{"compound": "tetragonal Ru3RhAl4", "space_group": "I4/mmm, tetragonal", "system": "(100) surface plane, 6.3 Å film", "method": "r2SCAN+D3(BJ)", "remark": "doubtful", "DOS near E_F (about ±0.2 eV) [states/eV per atom]": 0.683}
{"compound": "BaRuAs", "space_group": "P4/nmm", "system": "on the lattice of BaRuP", "method": "mBEEF", "DOS near E_F (about ±0.2 eV) [states/eV per atom]": 0.637}
{"compound": "orthorhombic Ti2VSn", "space_group": "Ama2, orthorhombic", "method": "OFR2", "DOS near E_F (about ±0.2 eV) [states/eV per atom]": 1.583}
{"compound": "tetragonal Cr2Zn", "space_group": "I4/mmm, tetragonal", "system": "on the lattice of Cr2Al", "method": "DFT (PBEsol)", "DOS near E_F (about ±0.2 eV) [states/eV per atom]": 0.836, "avg. Fermi velocity v_F [10⁵ m/s]": 2.129}
{"compound": "hexagonal Pd3Ga", "space_group": "P63/mmc, hexagonal", "method": "LDA+SOC", "DOS near E_F (about ±0.2 eV) [states/eV per atom]": 0.878}
{"compound": "RhSn2", "space_group": "I4/mcm", "method": "r2SCAN meta-GGA", "DOS near E_F (about ±0.2 eV) [states/eV per atom]": 0.379}
{"compound": "rhombohedral ordered ScP0.5As0.5", "space_group": "R-3m, rhombohedral", "method": "OFR2", "DOS near E_F (about ±0.2 eV) [states/eV per atom]": 0.123}
{"compound": "D022 VAl3", "space_group": "I4/mmm", "system": "+1.2% shear strain between [100] and [001]", "method": "r2SCAN meta-GGA", "DOS near E_F (about ±0.2 eV) [states/eV per atom]": 0.214, "avg. Fermi velocity v_F [10⁵ m/s]": 2.032, "E(ε) − E(0) [meV atom⁻¹]": 0.749, "shear stress τ [GPa]": 1.395}
{"compound": "rhombohedral Si3Te4", "space_group": "R-3m, rhombohedral", "method": "HSE06 hybrid DFT", "remark": "doubtful", "DOS near E_F (about ±0.2 eV) [states/eV per atom]": 0.381}
{"compound": "tetragonal TiAu2", "space_group": "I4/mmm, tetragonal", "method": "DFT-LDA", "DOS near E_F (about ±0.2 eV) [states/eV per atom]": 0.703, "avg. Fermi velocity v_F [10⁵ m/s]": 1.617, "max. atomic spin moment m_s [μ_B]": 0.000}
{"compound": "cubic AuCuGaAl", "space_group": "F-43m, cubic", "method": "r2SCAN meta-GGA", "DOS near E_F (about ±0.2 eV) [states/eV per atom]": 0.405, "avg. Fermi velocity v_F [10⁵ m/s]": 8.842}
{"compound": "ZrTa2MoSi2", "space_group": "Cm", "method": "WC", "DOS near E_F (about ±0.2 eV) [states/eV per atom]": 0.616}
{"compound": "ZrNbC", "space_group": "P-62m", "method": "DFT (PBEsol)", "DOS near E_F (about ±0.2 eV) [states/eV per atom]": 0.770}
{"compound": "cubic Ag4SbBi", "space_group": "F-43m, cubic", "method": "r2SCAN meta-GGA", "DOS near E_F (about ±0.2 eV) [states/eV per atom]": 0.341}
{"compound": "TiCuNi3Al", "space_group": "Amm2", "method": "r2SCAN meta-GGA", "DOS near E_F (about ±0.2 eV) [states/eV per atom]": 0.696}
{"compound": "hexagonal TiRhAs", "space_group": "P-62m, hexagonal", "system": "(10-10) surface plane, 5.6 Å film", "method": "r2SCAN+SOC", "DOS near E_F (about ±0.2 eV) [states/eV per atom]": 1.054}
{"compound": "TiCu2", "system": "(10-10) film, about 7 Å thick, with Co for the outermost Cu", "method": "MS1", "DOS near E_F (about ±0.2 eV) [states/eV per atom]": 1.038, "spin polarisation near the Fermi level [%]": -1.25, "max. atomic spin moment m_s [μ_B]": 1.688}
{"compound": "NbTi3Sb2P2", "space_group": "P3m1", "system": "+1.5% uniaxial strain along [0001]", "method": "TASK", "DOS near E_F (about ±0.2 eV) [states/eV per atom]": 0.396}
{"compound": "rhombohedral Ti2Nb2B3", "space_group": "R-3m, rhombohedral", "system": "on the lattice of Ti2Nb2C3", "method": "r2SCAN meta-GGA", "DOS near E_F (about ±0.2 eV) [states/eV per atom]": 0.699}
{"compound": "orthorhombic W5Ag", "space_group": "Cmmm, orthorhombic", "system": "+2% biaxial strain in the (001) plane", "method": "BEEF-vdW", "DOS near E_F (about ±0.2 eV) [states/eV per atom]": 0.944, "E(ε) − E(0) [meV atom⁻¹]": 16.58, "average in-plane stress (σ_xx + σ_yy)/2 (tensile > 0) [GPa]": 7.565}
{"compound": "WMo2ReS8", "system": "2D form, +2% uniaxial strain along a shortest lattice vector, other dimensions held", "method": "r2SCAN+rVV10", "DOS near E_F (about ±0.2 eV) [states/eV per atom]": 0.218}
{"compound": "hexagonal Hf6SnBi2", "space_group": "P-62m, hexagonal", "system": "+3% uniaxial strain along [0001], other dimensions held", "method": "DFT (PBEsol)", "DOS near E_F (about ±0.2 eV) [states/eV per atom]": 0.396, "E(ε) − E(0) [meV atom⁻¹]": 9.277, "σ_uniaxial (tensile > 0) [GPa]": 4.347}
{"compound": "AuPt2Zn", "space_group": "I-4m2", "system": "-3% biaxial strain in the (001) plane, other dimensions held", "method": "r2SCAN+D3(BJ)", "DOS near E_F (about ±0.2 eV) [states/eV per atom]": 0.540, "avg. Fermi velocity v_F [10⁵ m/s]": 4.664, "E(ε) − E(0) [meV atom⁻¹]": 40.94, "average in-plane stress (σ_xx + σ_yy)/2 (tensile > 0) [GPa]": -15.74}
{"compound": "hexagonal MoCu3Co2", "space_group": "P-6m2, hexagonal", "method": "r2SCAN meta-GGA", "DOS near E_F (about ±0.2 eV) [states/eV per atom]": 0.599, "spin polarisation near the Fermi level [%]": -26.26, "max. atomic spin moment m_s [μ_B]": 1.949}
{"compound": "trigonal Sn2ZrS4Te2", "space_group": "P-3m1, trigonal", "system": "at 2 GPa", "method": "rev-vdW-DF2", "DOS near E_F (about ±0.2 eV) [states/eV per atom]": 0.392}
{"compound": "TiNb4C4", "space_group": "I4/m", "system": "+2% uniaxial strain along [110], other dimensions held", "method": "TPSS", "DOS near E_F (about ±0.2 eV) [states/eV per atom]": 0.480}
{"compound": "HfAgZn", "space_group": "P-6m2", "method": "r2SCAN-L", "DOS near E_F (about ±0.2 eV) [states/eV per atom]": 0.584, "avg. Fermi velocity v_F [10⁵ m/s]": 4.735}
{"compound": "LaSc2Al3", "system": "film with its surfaces parallel to the (110) planes, about 12 Å thick (on the ordered crystal's own axes), with Zn for the outermost Al", "method": "HSE06 hybrid DFT", "DOS near E_F (about ±0.2 eV) [states/eV per atom]": 0.555}
{"compound": "rhombohedral SrTl2As2", "space_group": "R-3m, rhombohedral", "method": "WC", "DOS near E_F (about ±0.2 eV) [states/eV per atom]": 0.068}
{"compound": "L10 NiFe", "method": "OFR2", "DOS near E_F (about ±0.2 eV) [states/eV per atom]": 0.590, "avg. Fermi velocity v_F [10⁵ m/s]": 5.037, "spin polarisation near the Fermi level [%]": -42.80, "max. atomic spin moment m_s [μ_B]": 2.650, "expt.": "NiFe (alloy, Fm-3m): ordered moment = 2.6 μB (for Fe, neutron diffuse scattering)"}
{"compound": "orthorhombic Cd2Hg2S3Te", "space_group": "Pmmm, orthorhombic", "method": "DFT (PBEsol)", "DOS near E_F (about ±0.2 eV) [states/eV per atom]": 0.259}
{"compound": "VPd2Cu", "space_group": "P4/mmm", "method": "DFT (PBEsol)", "DOS near E_F (about ±0.2 eV) [states/eV per atom]": 0.880, "avg. Fermi velocity v_F [10⁵ m/s]": 3.396, "Voigt–Reuss–Hill shear modulus [GPa]": 81.54, "isotropic Young's modulus in the Voigt–Reuss–Hill (VRH) scheme [GPa]": 215.3, "elastic stiffness c11 [GPa]": 322.7, "elastic stiffness c12 [GPa]": 120.5}